## tetragonal La2Ir3CuAs4 (P-4m2, No. 115)
r²SCAN results
Vzz(La): 2.36 ×10²¹ V/m²
(Vxx − Vyy)/Vzz at the La site: 0.87
absolute value of the nuclear quadrupole coupling constant of lanthanum: 11.7 MHz
position of the highest-frequency peak in the lanthanum NQR spectrum: 2.31 MHz
Vzz(Cu): 0.72 ×10²¹ V/m²
(Vxx − Vyy)/Vzz at the Cu site: 0.00

## monoclinic scandium(III) sulfide (C2/m, No. 12), Cl-on-S substitution, Wyckoff 4i, at 0.26 0 0.76 in direct coordinates
r2SCAN with HSE06 band edges results
trap level Et − Ev (1+/0): 1.90 eV
trap depth Ec − Et (1+/0): 0.01 eV

## Ti3Nb2C4 (C2/m)
GGA-PBEsol results
electronic density of states near the Fermi level (within about 0.2 eV): 0.352 states/eV per atom
Voigt–Reuss–Hill shear modulus: 148.0 GPa
Young's modulus E in the Hill approximation: 365.0 GPa
Poisson's ratio νH in the Hill approximation: 0.234
aggregate compressional wave velocity VP: 8.339 km s⁻¹
speed of sound (shear waves, polycrystal): 4.917 km s⁻¹

## tetragonal Sr2CoGe2O7 (P-42_1m, No. 113)
HSE results
maximum absolute site-projected moment within Co spheres: 2.51 Bohr magnetons
measured: ordered moment = 2.81 μB (for Co, 2.5 K, neutron powder diffraction)

## orthorhombic InGaB2Sb4 (Amm2, No. 38)
PET-MAD-S 1.6 (machine-learned potential) results
cell volume per atom: 24 Å^3/atom

## orthorhombic neptunium trihydride (Cmc2_1, No. 36)
r²SCAN results
theoretical smallest direct gap: 0.60 eV
theoretical energy gap including spin-orbit interaction: 0.40 eV

## trigonal BaLaNi2Sb2 (P-3m1, No. 164)
HSE results
ΔHf: -0.9 eV/atom

## C6H4CuN4O2 (P212121)
r2SCAN+rVV10 results
energy above hull (E_hull): 315 meV/atom
atomisation energy per atom: 5.07 eV/atom
mass density: 2.09 g/cm3